Compound  Space group  System  Theory  Remark  Result  experiment
La2NiGeO6  C2/m  -  r2SCAN+U  -  electron density-of-states effective mass 2.9 m₀; conduction band effective density of states Nc at 300 K 1.3e+20 per cm³; gap to the next-higher conduction band in the same spin channel 0.37 eV; effective hole mass 1.3 m₀; mh* (DOS) 2.7 m₀; effective valence band density of states (300 K) 1.1e+20 per cm³  -
Ni2Pt2Cu3  C2/m  -  DFT-r2SCAN  -  Fermi-level density of states 0.66 per eV per atom  -
TiTaCu  P4/nmm  -  PET-OMat-S (machine-learned potential)  -  min. optical phonon freq. at Γ (imag. as negative) 94.30 1/cm  -
BaY₂Te₄  Pnma  nitrogen atom occupying a tellurium lattice site (NTe), on the 4c site with fractional coordinates (0.09, 0.25, 0.58)  r2SCAN+rVV10 with HSE06 band edges  -  (0/−) thermodynamic transition level above the valence band edge 0.03 eV; (0/−) thermodynamic transition level below the conduction band edge 1.38 eV  -
Ba₂Ge  Pnma  n-type carriers  r2SCAN + spin-orbit coupling  The undoped crystal's own electrons and holes change the coefficient by 10 μV/K or more up to 10¹⁸ per cm³ at 300 K, up to 10¹⁹ at 600 K and up to 10²⁰ at 900 K, and the second set's often at heavier doping and lower temperature too. Those values hang on the gap, and on giving electrons and holes the same relaxation time. r2SCAN usually makes a gap too narrow. HSE06 gives these bands a gap of 0.33 eV  Seebeck coefficient at 900 K and a carrier concentration of 1e+19 cm⁻³ -90 uV/K; Seebeck coefficient at 900 K and a carrier concentration of 1e+20 cm⁻³ -157 uV/K; Seebeck coefficient at 900 K and a carrier concentration of 1e+21 cm⁻³ -84 uV/K  -
GaTaO₄  I4₁md  hole carriers  HSE06 + spin-orbit coupling  -  Seebeck coefficient at 900 K and a carrier concentration of 1e+18 cm⁻³ 714 uV/K; Seebeck coefficient at 900 K and a carrier concentration of 1e+19 cm⁻³ 516 uV/K; Seebeck coefficient at 900 K and a carrier concentration of 1e+20 cm⁻³ 320 uV/K; Seebeck coefficient at 900 K and a carrier concentration of 1e+21 cm⁻³ 142 uV/K  -
C₁₂H₁₂Br₂MnN₄O₂  C2/c  -  r2SCAN+rVV10  -  mean atomic volume 11 Å³/atom  -
spinel FeV₂O₄  -  -  DFT-r2SCAN  -  bulk elastic modulus 201 GPa  -
R-3c Al2O3(0001) on P-3m1 Mg3Sb2(10-11)  -  -  r2SCAN+rVV10 with HSE06 band edges  -  valence band discontinuity ΔEv (positive if higher in Al₂O₃) -2.89 eV; conduction band discontinuity ΔEc (positive if higher in Al₂O₃) 4.78 eV  -
Y₃ZrPt₁₂  P4/mmm  -  DFT-r2SCAN  -  N(EF) with SOC 0.63 per eV per atom; cohesive energy including spin-orbit coupling 6.01 eV/atom  -
MgSiO₃  C2/m  -  PET-MAD-S 1.6 (machine-learned potential)  without LO-TO splitting  ω_max(Γ) 1030 1/cm  MgSiO3 (R-3): highest zone-centre phonon 802 cm⁻¹ (powder, 293 K, Raman spectroscopy)
VO2F  Pnma  -  r2SCAN+rVV10  -  cV(298 K) 0.709 J/(g K)  -
NiFe  C2/m  -  EAM (force field)  -  mean atomic volume 11 Å³/atom  NiFe (P4/mmm): volume 11.49 Å³/atom (diffraction)
Li₂PbPH  Cmcm  -  DFT-r2SCAN  -  unit-cell parameter a 4.179 angstrom; cell length b 11.09 angstrom; lattice constant c 7.045 angstrom; D_calc 5.147 g/cm³; mean nearest-neighbour (NN) spacing 2.183 angstrom; average nearest-neighbor distance around Pb (CN = 17) 3.225 angstrom  -
ordered Si₀.₅Ge₀.₅  P4̄m2  -  DFT-PBEsol  -  VRH shear modulus G 55.46 GPa; Young's modulus (Voigt–Reuss–Hill average) 135.7 GPa; c11 163.8 GPa; c12 28.20 GPa; c13 53.82 GPa  -
ordered Ga₀.₈₇₅Al₀.₁₂₅P  F4̄3m  -  DFT-r2SCAN  -  powder SHG coefficient 32.5 pm/V; max. d_SHG (all polarizations parallel) 44.4 pm/V; refr. index 3.018; Miller δ 0.061 pm/V  -
Ba₂CaB₆O₁₂  R3̄c  -  DFT-r2SCAN  -  rms displacement of O along c at 298 K 0.162 angstrom; u_rms of O perpendicular to c at 298 K 0.089 angstrom  -
YAlO3  Pnma  O vacancy, site 4c at 0.48 0.25 0.58, in the growth that favours it most  r2SCAN with HSE06 band edges  further charges may be stable  formation energy (EF = Eg/2) 0.98 eV  -
Ti₂MoPd  P4/mmm  -  MS1  -  computed energy gap 0.0 eV  -
BaScOsO6  P312  -  DFT-r2SCAN  -  hyperbolic window width 0.00 eV; average interband dielectric loss factor ε″ over the 800–2500 nm band 0.48  -
W₀.₂₅Mo₀.₇₅Te₂/GaS van der Waals heterostructure  -  -  r2SCAN+rVV10 with HSE06 band edges  -  conduction band discontinuity ΔEc (positive if higher in W0.25Mo0.75Te2) -0.125 eV  -
Sc₄SiN₃  P6₃/mmc  -  DFT-r2SCAN  -  reflectance (λ = 450 nm) 37 %; reflectance (λ = 550 nm) 37 %; reflectance (λ = 633 nm) 44 %; reflectance (λ = 650 nm) 44 %  -
Mg₂Sn₂AsP₃  C2  -  a fit to the RPA's screening (on r2SCAN's bands)  -  screening wavenumber 1.16 Å⁻¹  -
LiLa₂TaO₆  P2₁/c  -  DFT-r2SCAN  -  shear elastic modulus 57 GPa; Young's modulus E 145 GPa  -